formula & space group & system & functional & result & observed \\
\hline
triclinic lithium peroxide (Li₂O₂) & P1̄ & - & DFT-r2SCAN & E_f -1.5 eV atom⁻¹ & Li2O2 (P63/mmc): formation enthalpy = -634.3 kJ/mol (298 K) \\
cubic cadmium sulphide & F4̄3m & - & DFT-PBEsol & V/N 25 Å3/atom & volume = 24.81 Å³/atom (diffraction) \\
orthorhombic NaAuSb & Pnma & - & PBE0 & V/N 24 Å3/atom & - \\
monoclinic LiLa₂RuO₆ & P2₁/c & - & DFT-PBE & V/N 13 Å3/atom & volume = 12.20 Å³/atom (diffraction) \\
cubic Sr₄Bi₃Te & Pm3̄m & - & DFT-r2SCAN & crystal density 5.81 g/cc; decomposition energy (negative if stable) 234 meV atom⁻¹; cohesion energy 3.08 eV atom⁻¹; density of states at the Fermi energy 1.38 per eV per atom & - \\
orthorhombic hafnium monoboride (HfB) & Cmcm & - & DFT-r2SCAN & E_f -0.8 eV atom⁻¹ & HfB (phase not stated): formation enthalpy = -47 kcal/mol (298 K) \\
monoclinic LiSiF₅ & C2/c & - & r2SCAN+rVV10 & low-frequency dielectric constant 7 & - \\
ScCrS3 & R-3 & - & r2SCAN+rVV10 & maximum on-site magnetic moment 2.74 μ_B; μ_0M_s 0.37 T; ferromagnetic stabilization energy relative to the lowest competing magnetic order 2 meV per magnetic atom & - \\
rhombohedral K₂Pt₃O₄ & R3̄m & - & DFT-r2SCAN & crystal density 7.20 g/cc; decomposition energy (negative if stable) 165 meV atom⁻¹; cohesion energy 4.15 eV atom⁻¹ & - \\
cubic Lu₁₀Mn₁₃C₁₈ & I4̄3m & double counting: fixed, kelvin: 600 & PBEsol+DMFT at 600 K with a fixed double counting, paramagnetic & paramagnetic DMFT band gap 0.0 eV; max. long-lived local moment mz (DMFT, PM phase) 3.9 μ_B; highest DMFT-calculated instantaneous local moment along the quantization axis 3.99 μ_B & - \\
orthorhombic Ga₃PSe₃ & C222₁ & - & DFT-r2SCAN & crystal density 4.80 g/cc; decomposition energy (negative if stable) 4 meV atom⁻¹; cohesion energy 3.43 eV atom⁻¹ & - \\
monoclinic Hf₄TiS₁₀ & C2/m & sheet, 1-layer & PBE+D3(BJ) & energy of cleavage 0.4 J m-2 & - \\
monoclinic CsLaP₄O₁₂ & P2₁ & - & DFT-HSE06 & computed bandgap energy 7.2 eV & - \\
tetragonal hafnium silicon telluride (HfSiTe) & P4/nmm & - & rev-vdW-DF2 & IP of the freestanding monolayer 4.86 eV; total magnetic moment per area of an isolated single layer 0 μB per nm²; computed band gap increase from bulk to freestanding monolayer 0.00 eV; vacuum level difference across the freestanding monolayer 0.00 eV & - \\
triclinic Ni₇In₂Si₈O₂₆ & P1 & - & DFT-r2SCAN & crystal density 4.86 g/cc; decomposition energy (negative if stable) 51 meV atom⁻¹; cohesion energy 5.69 eV atom⁻¹ & - \\
trigonal CdZnO₂ & P3m1 & - & DFT-HSE06 & computed smallest direct gap 1.467 eV & - \\
orthorhombic RaThO₃ & Pnma & - & DFT-r2SCAN & compression modulus 115 GPa & - \\
orthorhombic titanium triselenide (TiSe₃) & Pmmn & temperature: 600, doping: 21 & a constant relaxation time in r2SCAN with spin-orbit coupling & thermoelectric power for 10²¹ electrons/cm³ at 600 K assuming a constant relaxation time -140 μV/K; Seebeck coefficient at 600 K and a hole concentration of 10²¹ cm⁻³ in the constant relaxation time approximation 79 μV/K & - \\
hexagonal PaO₂Cl & P6₃/mmc & - & an optimally tuned hybrid with spin-orbit coupling & computed bandgap energy 5.4 eV & - \\
carbon (C) & - & sheet, bilayer, parallel stacking, C above a hollow site & DFT (LDA) & interlayer binding energy of the bilayer 0.151 J m-2 & - \\
cubic Ba₃CdO₄ & Pm3̄m & - & DFT (LDA) & Debye temperature ΘD from the average sound velocity 307.9 K & - \\
triclinic HgC₂O₂F₃ & P1̄ & - & the Bethe-Salpeter equation (on r2SCAN's bands) & S1 exciton binding energy (BSE) 1.826 eV; first bright exciton energy above S1 474 meV; splitting between the lowest singlet and the first non-dark singlet 0.000 meV; total oscillator strength of the lowest bright exciton 3.57 per nm³; oscillator strength of the first bright exciton along its strongest polarization direction 10.7 per nm³; exciton singlet–triplet splitting 441.8 meV & - \\
K3PdF5 & C2/m & - & r2SCAN+rVV10 & net magnetization 0.0 Bohr magnetons per atom & - \\
tetragonal PbSiO₄ & I4₁/amd & - & DFT-r2SCAN & net magnetization 0.0 Bohr magnetons per atom & - \\